{"compound": "monoclinic tetraphosphorus trisulfide diiodide (P4S3I2)", "space_group": "Cm", "method": "r2SCAN+D4", "mass per unit volume [g cm⁻³]": 2.90, "E_compound − E_competing phases [meV per atom]": 49}
{"compound": "monoclinic Sr2MnWO6", "space_group": "P21/c", "method": "r2SCAN meta-GGA", "largest site-resolved magnetic moment [μB]": 4.12, "magnetisation μ0M [T]": 0.00, "magnetic energy difference ΔE = E_other − EFM (lowest-energy other order) [meV per magnetic atom]": -21, "lab value": "ordered moment = 4.54 μB (for Mn, 2.4 K, neutron powder diffraction)"}